Computed values

Compound & Space group & System & Functional & Remark & Result & observed \\
\hline
orthorhombic LaCu$_2$Sb$_2$ & Cmme & - & DFT-PBEsol & - & unit-cell edge length a 6.495 angstrom; lattice constant b 6.561 angstrom; unit-cell parameter c 9.958 angstrom & - \\
tetragonal Mn$_{13}$O$_{16}$(PO$_4$)$_2$ & I-4c2 & - & r2SCAN+U & - & maximum on-site magnetic moment 4.26 μB; spontaneous magnetization 1.48 T; ferromagnetic stabilization energy relative to the lowest competing magnetic order 11 meV per magnetic atom & - \\
orthorhombic Sr$_2$CuNiN$_2$ & Pmmm & - & DFT (r2SCAN) & - & average Bader volume per Sr atom 17.7 Å3; average Bader volume per Cu atom 18.3 Å3; average Bader volume per Ni atom 19.0 Å3; average Bader volume per N atom 14.4 Å3 & - \\
orthorhombic In$_3$SbTe$_2$ & Immm & - & r2SCAN+rVV10 & - & mean interband ε″ (800–2500 nm) 11 & - \\
O3-NaRhO$_2$ & - & Mg replacing Na ($\mathrm{Mg_{Na}}$) & DD-RSH-CAM & further charges may be stable & charge-state transition level (1+/0) referenced to the VBM 3.32 eV; charge-state transition level (1+/0) under the CBM 1.03 eV & - \\
tetragonal Zr$_5$CoZn$_4$ & P4/mmm & - & DFT (r2SCAN) & - & E$_f$ -0.31 eV per atom & - \\
tetragonal Cu$_3$AsTe$_4$ & I-42m & - & DFT (r2SCAN) & - & bulk modulus B 57 GPa & - \\
monoclinic KMnF$_4$ & P2$_1$/c & - & r2SCAN+U & - & average on-site force constant of K 40 N/m; average on-site force constant of Mn 418 N/m; average on-site force constant of F 119 N/m & - \\
Cd2SnAs4 & Pnma & - & r2SCAN+rVV10 shifted to the HSE06 gap & - & calculated absorption threshold measured from the band-gap energy 0.12 eV; direct-transition absorption onset at α = 10 × 10⁴ cm⁻¹ 1.55 eV; direct absorption coefficient at 589 nm 19 per μm; theoretical maximum power conversion efficiency of a 0.5 μm thick solar cell from direct absorption 21.6 % & - \\
Sn3(PO4)2 & P21/c & - & hybrid DFT (HSE06) & - & high-frequency relative permittivity 3.23; refractive index n 1.80; birefringence magnitude 0.039; reflectivity below the band gap 0.081; electronic part of the polarisability (α$_{el}$) 22.9 Å³ per formula unit & - \\
triclinic C$_2$H$_{12}$FeN$_{10}$O$_6$ & P-1 & - & r2SCAN+rVV10 & - & Fe 3d PDOS at E$_F$ (states/eV/Fe atom) 0.90; C 2p PDOS at E$_F$ (states/eV/C atom) 0.014; O 2p PDOS at E$_F$ (states/eV/O atom) 0.002; N 2p PDOS at E$_F$ (states/eV/N atom) 0.068; H 1s PDOS at E$_F$ (states/eV/H atom) 0.001 & - \\
cubic Si$_7$C & P-43m & (2 1 1)-oriented surface & DFT (r2SCAN) & - & surface formation energy 1.23 J/m^2 & - \\
cubic Rh$_2$MnGa & Fm-3m & on the lattice of Co2MnGa & DFT-PBEsol & - & average nearest-neighbor distance 2.449 angstrom; average distance from the Rh site to its 8 nearest neighbors 2.449 angstrom & - \\
CaF & P4/nmm & - & r2SCAN+rVV10 & - & bulk modulus B 42 GPa & - \\
rhombohedral CaZn$_{17}$Al & R3m & - & DFT (r2SCAN) & - & real part of the dielectric function at 633 nm -26; imaginary permittivity ε″ at 633 nm 34 & - \\
CaHfO3 & R-3 & - & PBEsol+U & - & atomic volume 13.3 Å^3/atom & - \\
rhombohedral Tl$_2$CaPbI$_6$ & R3 & - & r2SCAN+rVV10 & - & first-neighbor distance r(Ca–I) 3.10 angstrom; first-neighbor distance r(Pb–I) 3.19 angstrom; first-neighbor distance r(Tl–I) 3.46 angstrom & - \\
K2Tl3PuO6 & C2/m & - & r2SCAN shifted to the HSE06 gap & - & calculated absorption threshold measured from the band-gap energy 0.39 eV; direct-transition absorption onset at α = 10 × 10⁴ cm⁻¹ 2.99 eV; direct absorption coefficient at 589 nm 0.00 per μm; theoretical maximum power conversion efficiency of a 0.5 μm thick solar cell from direct absorption 11.8 % & - \\
orthorhombic TaW$_2$MoAs$_4$ & Pmm2 & on the lattice of TaW2MoP4 & HISS & - & density of states within about 0.2 eV of the Fermi energy 0.361 states/eV per atom & - \\
AgGeSbO5 & C2/c & - & DFT (r2SCAN) & - & calculated E$_{gap}$ 0.89 eV & - \\
non-crystalline Ga$_{10}$Si$_{28}$Se$_{62}$ & - & - & r2SCAN+rVV10 & a learned potential made the glass; this method failed its lab check; its conductivities tend to be low & thermal conductivity (Allen-Feldman, 600 K) 0.180 W/(m·K) & - \\
Pt(100)/CdSiAs$_2$(110) stack & - & - & r2SCAN+rVV10 & this method failed a lab check: work of separation & ideal work of separation (W$_{sep}$) 3.46 J/m^2 & - \\
monoclinic LaAsO$_3$ & P2$_1$/m & - & DFT (r2SCAN) & - & stiffness coefficient c$_{44}$ 26.3 GPa; stiffness coefficient c$_{55}$ 57.4 GPa; stiffness coefficient c$_{66}$ 55.9 GPa; stiffness coefficient c$_{15}$ 12.1 GPa; stiffness coefficient c$_{25}$ 7.1 GPa; stiffness coefficient c$_{35}$ 11.8 GPa & - \\
monoclinic TeO$_2$ & C2/c & - & r2SCAN and r2SCAN+rVV10 & - & high-frequency relative permittivity 4.49; ε$_0$ − ε$_∞$ 6.71; refractive index n 2.12; birefringence magnitude 0.394; reflectivity below the band gap 0.129; electronic part of the polarisability (α$_{el}$) 5.90 Å³ per formula unit & TeO2 (alpha, tetragonal paratellurite, P41212): electronic permittivity 5.38 (single crystal, along c, 300 K, FT-IR reflectance); TeO2 (paratellurite, P41212): refractive index 2.41 (single crystal); TeO2 (tellurite, Pbca): size of the birefringence 0.35 (single crystal, at 671 nm) \\